| Crystal | Space group | Case | Functional | Remark | Result | expt. |
|---|---|---|---|---|---|---|
| Sc3IrCu | Cmcm | - | r2SCAN meta-GGA | - | Cu-site V_zz 0.27 ×10²¹ V/m²; EFG asymmetry parameter η at the Cu site 0.31; magnitude of the Cu quadrupole coupling constant 1.42 MHz; highest zero-field quadrupole resonance frequency of the Cu nuclei 0.723 MHz | - |
| triclinic Mn₄Fe₃Al₂ intermetallic | P-1 | (011) facet | r2SCAN meta-GGA | - | work function φ 4.23 eV | - |
| Na2MgMnF6 | P21/c | - | HSE06 hybrid DFT | - | computed bandgap energy 5.31 eV | - |
| Mg2ZnO3 | P4/nmm | -1.5% uniaxial strain along [100] | r2SCAN meta-GGA | - | strain energy 2.043 meV atom⁻¹; uniaxial tensile stress (negative in compression) -4.535 GPa | - |
| hexagonal LaRhP (lanthanum rhodium phosphide) | P6₃/mmc | - | PET-OMAD-S (machine-learned potential) | - | shear modulus (VRH average) 24.06 GPa; E_VRH 67.50 GPa; elastic stiffness constant C11 176.3 GPa; elastic stiffness constant C12 146.7 GPa; elastic stiffness constant C13 79.65 GPa; elastic stiffness constant C33 126.9 GPa | - |
| hexagonal Tb₃CuSiS₇ | P6₃ | - | r2SCAN meta-GGA | - | Cu-site V_zz 9.06 ×10²¹ V/m²; EFG asymmetry parameter η at the Cu site 0.00; magnitude of the Cu quadrupole coupling constant 48.2 MHz; highest zero-field quadrupole resonance frequency of the Cu nuclei 24.1 MHz; Si-site V_zz -0.92 ×10²¹ V/m²; EFG asymmetry parameter η at the Si site 0.00 | - |
| RaMnSeO6 | P312 | at 6 GPa | r2SCAN meta-GGA | - | net magnetization 0.33 μB/atom | - |
| C4H12N2NiO6S2 | P21/c | - | r2SCAN+rVV10 | without LO-TO splitting | highest optical phonon frequency at Γ 3493 cm^-1 | - |
| orthorhombic Y₂AgS (yttrium silver sulfide) | Cmcm | - | r2SCAN meta-GGA | - | free-carrier plasma frequency 3.4 eV; RMS Fermi speed 0.45 ×10⁶ m/s; spin-summed density of states at the Fermi energy 0.51 per eV per atom; electron-phonon coupling strength 0.39; transport electron-phonon coupling constant 0.42; phonon energy at which the cumulative transport electron-phonon coupling reaches half its total 13 meV | - |
| monoclinic K₂SnHfSe₄ (potassium tin hafnium selenide) | P2/m | applied [100]–[010] shear of +2.25% | DFT (PBEsol) | - | min. optical phonon freq. at Γ (imag. as negative) 55.27 cm^-1 | - |
| crystalline NiRu/a-ZrO₂, with 7 interfacial O atoms per nm² | - | - | r2SCAN meta-GGA | a learned potential made the glass | Φ_m of the separated electrode 6.136 eV; rigid work of separation 1.631 J m-2 | - |
| monoclinic Ac₂AgSbO₆ | C2/m | - | r2SCAN meta-GGA | - | energy above the convex hull 35 meV atom⁻¹; E_coh 5.43 eV/atom; theoretical density 8.51 g/cc; formation energy with SOC -2.469 eV/atom | - |
| triclinic HgTeCl | P-1 | freestanding sheet, 1 monolayer | rVV10 | - | effective mass of electrons 0.26 mₑ | - |
| cubic Sc₂CuAl intermetallic | Fm-3m | - | r2SCAN meta-GGA | - | mean Bader atomic volume of scandium 12.2 Å3; mean Bader atomic volume of copper 22.6 Å3; mean Bader atomic volume of aluminum 27.0 Å3 | - |
| orthorhombic RbGd₂Ag₃Te₅ (rubidium gadolinium silver telluride) | Cmcm | - | r2SCAN+rVV10 | - | density of states effective mass for electrons 1.4 mₑ; CB effective density of states at 300 K 4.3e+19 cm^-3; energy distance to the next-lowest conduction band with the same spin orientation 0.00 eV; hole effective mass 0.43 mₑ; valence-band density-of-states effective mass 0.58 mₑ; 300 K effective density of valence-band states N_V 1.1e+19 cm^-3 | - |
| KAlP2O7 | P21/c | - | r2SCAN meta-GGA | - | K 3p electron count per atom (filled states) 6.0; occupied K 3p band center relative to the valence band maximum -11.13 eV; Al 3p electron count per atom (filled states) 0.8; occupied Al 3p band center relative to the valence band maximum -5.59 eV; P 3p electron count per atom (filled states) 1.1; occupied P 3p band center relative to the valence band maximum -5.44 eV | - |
| orthorhombic Sr₂Y₂Cu₂O₇ (strontium yttrium copper oxide) | Ima2 | - | r2SCAN meta-GGA | - | energy above the convex hull 75 meV atom⁻¹; E_coh 5.65 eV/atom; theoretical density 5.60 g/cc | - |
| monoclinic CuGa₅Te₈ (copper gallium telluride) | C2 | - | r2SCAN+rVV10 and r2SCAN | - | stiffness matrix element C46 0.0 GPa | - |
| tetragonal CsKPdH₄ (cesium potassium palladium hydride) | I-4m2 | - | r2SCAN meta-GGA | - | valence-band separation E_v1 − E_v2 0.41 eV | - |
| Ca2B2SiO7 | P-421m | - | GLLB-SC | - | effective mass of electrons 0.57 mₑ | - |
| tetragonal ordered BeSe₀.₅S₀.₅ | I-42d | Be self-interstitial, growth conditions most conducive to defect formation | r2SCAN with HSE06 band edges | further charges may be stable | formation energy at the VBM for charge state +2 -1.04 eV; formation energy at the VBM for charge state +1 1.82 eV; formation energy at the VBM for charge state 0 4.64 eV | - |
| cubic ordered AlSb₀.₁₂₅As₀.₈₇₅ | F-43m | - | HSE06 + SOC | - | intrinsic Seebeck coefficient at 900 K with DOS scattering -735 uV/K | - |
| tetragonal CoNi₂ intermetallic | I4₁/amd | - | r2SCAN meta-GGA | - | E_form 0.00 eV/atom | - |
| tetragonal Ba₂IrGaN (barium iridium gallium nitride) | P4/mmm | - | HSE06 hybrid DFT | - | near-Fermi-level density of states (DOS, window half-width ≈ 0.4 eV) 0.504 states/eV per atom | - |
| orthorhombic Cs₈(N₃)₇(OH) | Pmm2 | - | r2SCAN meta-GGA | - | E_form -0.29 eV/atom | - |
| rhombohedral MgCdTeSe | R3m | In replacing Cd | DD-RSH-CAM | - | transition level (+1/-1) above E_v 2.11 eV; transition level (+1/-1) below E_c 0.24 eV | - |
| Tl2Mg(SeO3)2 | R-3m | - | r2SCAN meta-GGA | - | Se-site V_zz -32.3 ×10²¹ V/m²; EFG asymmetry parameter η at the Se site 0.00; O-site V_zz 13.7 ×10²¹ V/m²; EFG asymmetry parameter η at the O site 0.01; magnitude of the O quadrupole coupling constant 8.45 MHz; highest zero-field quadrupole resonance frequency of the O nuclei 2.54 MHz | - |
| Y4Pd3Si | Pmm2 | - | r2SCAN meta-GGA | - | orbital-resolved DOS at E_F for Y 4d (eV⁻¹ per Y atom) 0.81; orbital-resolved DOS at E_F for Pd 4d (eV⁻¹ per Pd atom) 0.11; orbital-resolved DOS at E_F for Si 3p (eV⁻¹ per Si atom) 0.47 | - |
| Zr2MoPd | Fm-3m | (110) surface | the study of adsorption in HSE06 (starting from r2SCAN's structures) | - | ΔE_ads(CO) at the HSE06 level -2.619 eV | - |
| high-temperature hexagonal BaAl₂O₄ | - | +1.2% equibiaxial strain in (0001) | rigid-ion Morse (force field) | - | mean atomic volume 15.0 A^3/atom | unstrained BaAl2O4 (P6322): volume 14.82 Å³/atom (diffraction) |
| hexagonal NaBaPdH₃ (sodium barium palladium hydride) | P6₃/mmc | p-type conduction | r2SCAN + SOC | - | Seebeck coefficient at 900 K and a carrier concentration of 1e+18 cm⁻³ 712 uV/K; Seebeck coefficient at 900 K and a carrier concentration of 1e+19 cm⁻³ 514 uV/K; Seebeck coefficient at 900 K and a carrier concentration of 1e+20 cm⁻³ 317 uV/K; Seebeck coefficient at 900 K and a carrier concentration of 1e+21 cm⁻³ 131 uV/K | - |
| monoclinic CsYP₂Se₄S₃ | C2 | - | r2SCAN+rVV10 shifted to the HSE06 gap | - | b-axis refractive index at 589 nm 2.34; refractive index along the c axis at 589 nm 2.43; refractive index along a* (λ = 589 nm) 2.50 | - |